First-principles data

[r2SCAN shifted to the HSE06 gap] 2H-zinc(II) sulfide: long-wavelength index of refraction = 2.28, ion-clamped dielectric constant = 5.19, n(589 nm) = 2.36, optical birefringence (λ → ∞) = 0.017, Δn(589 nm) = 0.020, ν_d = 20 [experimental value: ZnS (phase not stated): electronic permittivity = 5; ZnS (wurtzite, P63mc): size of the birefringence = 0.02; ZnS (zincblende, F-43m): refractive index = 2.4 (300 K)]
[MACE-MPA-0+D3(BJ) (machine-learned potential)] Ga2S2Se3 in #8: formation energy per atom = -0.40 eV atom⁻¹
[r2SCAN with HSE06 band edges] magnesium tin oxide (MgSn2O5) in #63, Fe dopant on a Sn site (FeSn), growth conditions giving the lowest defect formation energy (remark: further charges may be stable): formation energy with the Fermi level at midgap = 1.16 eV
[DFT (r2SCAN)] barium copper gallium silicide (Ba2Cu6GaSi) in #166: shear modulus G = 25.6 GPa, modulus of elasticity = 68.7 GPa, lateral contraction ratio ν = 0.34, density = 6.46 g/cm^3, inverse volume compressibility = 71.5 GPa, A^U = 0.96
[hybrid DFT (HSE06)] rubidium platinum bromide (Rb2PtBr4) in #139: calculated direct gap E_g^dir = 3.06 eV, calculated band gap with SOC = 2.83 eV, calculated SOC-corrected minimum direct gap = 2.85 eV
[hybrid DFT (HSE06)] magnesium zirconium nitride (MgZrN2) in #141, N-site vacancy (VN) (remark: further charges may be stable): charge-state transition level (+3/+2) referenced to the VBM = 0.74 eV, charge-state transition level (+3/+2) under the CBM = 0.86 eV, charge-state transition level (+2/+1) referenced to the VBM = 1.42 eV, charge-state transition level (+2/+1) under the CBM = 0.18 eV, charge-state transition level (+1/0) referenced to the VBM = 1.60 eV, charge-state transition level (+1/0) under the CBM = 0.00 eV
[DFT (r2SCAN)] LaPd9Bi2 in P4/mmm: calculated band gap = 0.00 eV
[DFT (r2SCAN)] barium cerium zinc nitride (BaCe2ZnN4) in #63: V_zz(Zn) = -3.78 ×10²¹ V/m², EFG asymmetry parameter η at the Zn site = 1, abs(C_Q) for Zn = 11.1 MHz, highest Zn NQR frequency = 2.95 MHz
[DFT (r2SCAN)] Hf-Mn-Fe compound Hf2MnFe in #225: shear modulus G = 39.1 GPa, modulus of elasticity = 103 GPa, lateral contraction ratio ν = 0.32, density = 11.3 g/cm^3, inverse volume compressibility = 92.9 GPa, A^U = 0.26
[hybrid DFT (HSE06)] C8H16LiNO in P-1: calculated band gap = 3.89 eV
[DFT (r2SCAN)] aluminum orthophosphate (AlPO4) in #82: ab-plane hole mass = 6.3 m0, m_h* along c = 5.3 m0
[DFT (PBEsol)] Fe-Ni-Al compound Fe2Ni2Al in #166 (remark: without LO-TO splitting): highest phonon wavenumber at q = 0 (without LO–TO splitting) = 353 1/cm
[DD-RSH-CAM] barium tin oxide (Ba2Sn3O8) in #12, Sb dopant on a Sn site (SbSn), site 2a: 0 0 0 (remark: further charges may be stable): charge-state transition level (+1/0) referenced to the VBM = 5.47 eV, charge-state transition level (+1/0) under the CBM = 0.05 eV
[DFT (r2SCAN)] Y-Ni-Ga compound Y12Ni5Ga in #71: average Bader charge of Y = 1.07 e, average Bader charge of Ni = -2.08 e, average Bader charge of Ga = -2.44 e
[DFT (r2SCAN)] La-Au-Zn compound LaAu3Zn4 in #123: ε_1 at 633 nm = -13, imaginary part of the relative permittivity at 633 nm = 12
[DFT (r2SCAN)] silver niobium oxide (Ag2Nb4O11) in #9 (remark: signs depend on the cell's orientation): e11 component of the piezoelectric stress tensor = 0.86 C/m2, e12 component of the piezoelectric stress tensor = -0.11 C/m2, e13 component of the piezoelectric stress tensor = -0.14 C/m2, e15 component of the piezoelectric stress tensor = 1.46 C/m2, e24 component of the piezoelectric stress tensor = 6.79 C/m2, e26 component of the piezoelectric stress tensor = -2.56 C/m2
[DFT (r2SCAN)] MgZr2Pt in P4mm, neutral Zr vacancy (13-fold site), 32-atom cell: average displacement of first-nearest-neighbor atoms away from the defect site = -0.021 angstrom, largest displacement of a host atom = 0.391 angstrom
[DFT (r2SCAN)] CdCu4S8Sn2Zn in #111, (1 1 0) face, terminated by half a layer of Cu4S4 over CdZnSn2S4: avg. surface energy γ_s = 0.48 J m⁻², directionally averaged mean tensile surface stress f = 0.5 N/m
[PBE0] beta-gallia in #12, C-S pair (CO–SO) (remark: C_O–S_O(+6) may not be converged; C_O–S_O(+4) may not be converged; the host may rearrange around C_O–S_O(+4); the host may rearrange around C_O–S_O(+6)): charge-state transition level (+6/+4) referenced to the VBM = 1.79 eV
[DFT (r2SCAN)] Co3CuAl3 in R3m, +3% uniaxial strain along [0001], other dimensions held (remark: doubtful): E(ε) − E(0) = 8.241 meV atom⁻¹, uniaxial normal stress (compression negative) = 6.867 GPa
[DFT (r2SCAN)] zirconium nitride (Zr4N3) in #12: bulk modulus = 210 GPa
[DFT (r2SCAN)] strontium bismuth gallium oxide (Sr2BiGaO6) in #14: C11 = 240 GPa, C12 = 91.3 GPa, C13 = 117 GPa, C22 = 233 GPa, C23 = 96.5 GPa, C33 = 227 GPa
[r2SCAN+rVV10 with HSE06 band edges] cubic BAs(111)B deposited on cubic HgF2(111): E_v(BAs) - E_v(HgF2) = 2.06 eV, E_c(BAs) - E_c(HgF2) = 1.33 eV
[r2SCAN with HSE06 band edges] forsterite (dimagnesium silicate) in #62, Si-on-Mg antisite (SiMg), 4c site (0.22, 0.25, 0.49) (remark: further charges may be stable): 300 K emission peak width (FWHM) for capture of a VBM hole by the 0 charge state = 0.91 eV
[DFT (r2SCAN)] bismuth orthogermanate (Bi4Ge3O12) in #220: atomic volume = 15.4 A^3/atom [experimental value: volume = 15.22 Å³/atom (diffraction)]
[r2SCAN+rVV10] barium cerium gallium sulfide (Ba2CeGaS5) in #36: a-axis electron effective mass = 0.26 m0, conduction-band effective mass along c = 0.86 m0, electron effective mass along b = 2.8 m0
[r2SCAN+rVV10] orthorhombic CuTe(001) grown on anti-K2NiF4-type Ca4P2O(001) (remark: this method failed a lab check: work of separation): work of separation = 0.503 J m⁻²
[hybrid DFT (HSE06)] Fe2MgMn2O16P4 in #6: largest magnitude of the magnetisation integrated over one Mn-centred atomic sphere = 4.15 μB, largest magnitude of the magnetisation integrated over one Fe-centred atomic sphere = 4.01 μB, largest magnitude of the magnetisation integrated over one O-centred atomic sphere = 0.11 μB
[r2SCAN+rVV10] aluminum tin selenide (Al4SnSe7) in #7: hull distance = 0.0 meV atom⁻¹, cohesive energy per atom = 4.03 eV atom⁻¹, density = 4.08 g/cm^3, ΔH_f (incl. SOC) = -0.913 eV atom⁻¹
[r2SCAN + spin-orbit coupling] calcium iridium boride (CaIr2B2) in #70, hole transport (remark: The undoped crystal's own electrons and holes change the coefficient by 10 μV/K or more up to 10²¹ per cm³ at 300 K, up to 10²¹ at 600 K and up to 10²¹ at 900 K, and the second set's often at heavier doping and lower temperature too. Those values hang on the overlap, and on giving electrons and holes the same relaxation time. r2SCAN can close a real gap. HSE06 gives these bands no gap): Seebeck coefficient α for a doping density of 1e+18/cm³ at 300 K = 11 μV K⁻¹, Seebeck coefficient α for a doping density of 1e+19/cm³ at 300 K = 11 μV K⁻¹, Seebeck coefficient α for a doping density of 1e+20/cm³ at 300 K = 11 μV K⁻¹, Seebeck coefficient α for a doping density of 1e+21/cm³ at 300 K = 16 μV K⁻¹
[DFT (r2SCAN)] strontium nickel silver nitride (Sr2NiAgN) in #123: average Bader charge of Sr = 1.33 e, average Bader charge of Ni = -0.05 e, average Bader charge of Ag = -1.11 e, average Bader charge of N = -1.50 e
[DFT (r2SCAN)] hafnium zinc carbide (Hf4ZnC3) in #194: ε_1 at 633 nm = -1.0, imaginary part of the relative permittivity at 633 nm = 11